In the lab, HgIn2Se4 (I-4) shows a band gap of 1.45 eV. Calculations on mercury indium selenide (HgIn$_2$Se$_4$) [I$\bar{4}$] with r²SCAN0 yield a calculated direct gap E$_g$^dir of 2.36 eV.
Calculations on cadmium bromide (CdBr$_2$) [P6$_3$mc] with r²SCAN+rVV10 and r²SCAN (remark: signs depend on the cell's orientation) yield a piezoelectric strain coefficient d$_{15}$ of 3.4 pC/N, a piezoelectric strain coefficient d$_{31}$ of 0.0 pC/N and a piezoelectric strain coefficient d$_{33}$ of 0.0 pC/N.